Calculated properties

1. WMo3 (P2/m, #10): DFT (r2SCAN) elastic stiffness C46 24.9 GPa
2. La3CoSiS7 (P63): r²SCAN and HSE06 (remark: signs depend on the cell's orientation) piezoelectric modulus e14 -0.01 C m⁻², piezoelectric modulus e15 -0.17 C m⁻², piezoelectric modulus e31 -0.39 C m⁻², piezoelectric modulus e33 0.91 C m⁻²
3. Zr2Cu (I4/mcm, #140): DFT (r2SCAN) shortest Cu–Cu distance 2.51 angstrom, nearest-neighbour bond length d(Zr–Cu) 2.83 angstrom
4. Sc3CoZn2 (P4/mmm, #123): vdW-DF-cx electronic density of states near the Fermi level (within about 0.2 eV) 0.812 states/eV per atom, largest atomic spin magnetic moment 0.000 μ_B
5. Mg2Pt2Al (C2/c, #15): DFT (r2SCAN) intraband plasma frequency 3.81 eV, rms Fermi velocity ⟨v_F²⟩^(1/2) 6.55 ×10⁵ m/s, product of electrical resistivity ρ and carrier mean free path λ 24.4 ×10⁻¹⁶ Ω m², ħω_p,min 3.08 eV, highest plasma frequency ωp in any direction 4.92 eV, ρλ product along the best axis 16.4 ×10⁻¹⁶ Ω m²
6. C40 TaSi2 (P6422, #181), (10-10) surface plane, half a layer of Si termination above Ta and, on the other side, half a layer of Si termination above Si: DFT (r2SCAN) surface energy averaged over both terminations 2.29 J m⁻², isotropic part of the mean tensile surface stress 1.5 N/m
7. La3NbO7 (Pnma): DFT (r2SCAN) G-modulus 60.7 GPa, elastic modulus (E) 154 GPa, Poisson ratio 0.27, D_calc 6.20 g/cm³, bulk modulus (K) 101 GPa, universal elastic anisotropy index 0.63; vs expt.: Poisson's ratio 0.267 (polycrystal, 97.3% dense, ultrasonic pulse-echo)
8. Mg3HgSe4 (P-43m, #215), (111) biaxial strain, ε = +2.4%: DFT (r2SCAN) (remark: without LO-TO splitting) ω_max(Γ) 291 1/cm